Computed values

| Formula | Symmetry | System | Method | V/N [Å3/atom] | observed |
|---|---|---|---|---|---|
| Al8 Sr3 | I4/mmm, #139 | - | r2SCAN meta-GGA | 24.4 | - |
| ZrGeO4 (zirconium germanate) | I41/a, #88 | (001) biaxial strain, ε = +1.5% | r2SCAN meta-GGA | 10.7 | unstrained ZrGeO4 (I41/a): volume 10.41 Å³/atom (diffraction) |
| CoB (cobalt monoboride) | Pnma, #62 | - | HSE06 hybrid DFT | 7.4 | volume 7.86 Å³/atom (diffraction) |
| O3 Ra1 Ti1 | Amm2, #38 | - | r2SCAN meta-GGA | 14.0 | - |
| CaPdAlSi2 | I-4m2 | +1.2% biaxial strain in the (100) plane | SevenNet-l3i5 (machine-learned potential) | 18.0 | - |
| Al6NP4As | P3m1 | at 2 GPa | rSCAN | 18.7 | - |
| In2 Mn3 Ti6 Tl1 | Cmmm, #65 | - | PET-OMat-S (machine-learned potential) | 16.4 | - |
| CaTe2O5 | P21/c | - | DFT (PBE) | 18.2 | volume 16.87 Å³/atom (293 K, diffraction) |
| Er1 Hg1 Sn1 | P63/mmc, #194 | - | r2SCAN meta-GGA | 25.3 | - |
| Mg6 O8 V1 | Fm-3m, #225 | - | HSE06 hybrid DFT | 9.8 | - |
| Pb2Ge3 | Imma | - | r2SCAN meta-GGA | 30.0 | - |
| Co2 Mo3 Pt3 | Pmm2, #25 | - | MACE-MPA-0 (machine-learned potential) | 14.4 | - |
| Al3 Ni1 Y3 Zn2 | P-62m, #189 | - | r2SCAN meta-GGA | 19.5 | - |
| Al1 Mn2 Pt3 | Cmmm, #65 | - | r2SCAN meta-GGA | 14.6 | - |
| Cs4 Ni1 O6 V1 | P-1, #2 | - | r²SCAN+U | 24.1 | - |
| Bi1 Fe2 O6 Sb1 | R3, #146 | - | r²SCAN+U | 12.9 | - |
| P1 Pd5 Sc1 | P4/mmm, #123 | - | SevenNet-l3i5 (machine-learned potential) | 15.8 | - |
| Cl2 I1 O2 Rb1 | Cmcm, #63 | - | r²SCAN+rVV10 | 27.0 | - |
| In1 La1 Y2 | P4/mmm, #123 | - | DFT-LDA | 27.8 | - |
| CuF3 (copper(III) fluoride) | P6322, #182 | (10-10) biaxial strain, ε = -2% | BLYP+D3(BJ) | 10.9 | - |
| Sr2Cr3As2O2 | I-4m2 | - | r²SCAN+rVV10 | 16.6 | - |
| Nb1 Pd2 Zr3 | P4/mmm, #123 | - | DFT (PBEsol) | 18.5 | - |
| Al2 N1 P1 | R3m, #160 | (0001) biaxial strain, ε = -1.5% | PET-OMat-S (machine-learned potential) | 14.9 | - |
| Ca4 O10 Zr3 | I4/mmm, #139 | 2 GPa | r2SCAN meta-GGA | 13.9 | - |
| Fe2 O6 W1 | Pnnm, #58 | - | r²SCAN+U | 11.3 | Fe2 O6 W1 (Pbcn): volume 10.59 Å³/atom (diffraction) |
| Ca4Ir0.25Pt0.75O6 | R-3c, #167 | chemically disordered alloy | r2SCAN meta-GGA | 12.8 | - |
| Re5 Ta4 Ti1 | P4/mmm, #123 | - | r2SCAN meta-GGA | 16.0 | - |
| Cr1 Na4 O5 | I4, #79 | - | r2SCAN meta-GGA | 11.9 | - |
| Re2 S3 Te1 | Pm, #6 | - | r²SCAN+D3(BJ) | 19.8 | - |
| Cu1 In1 Mg2 | P63/mmc, #194 | - | r2SCAN meta-GGA | 19.1 | - |
| Al1 In1 La2 O2 | P4mm, #99 | - | r2SCAN meta-GGA | 23.2 | - |
| Cu1 O1 S1 Y1 | P4/nmm, #129 | 5 GPa | DFT (PBEsol) | 14.0 | - |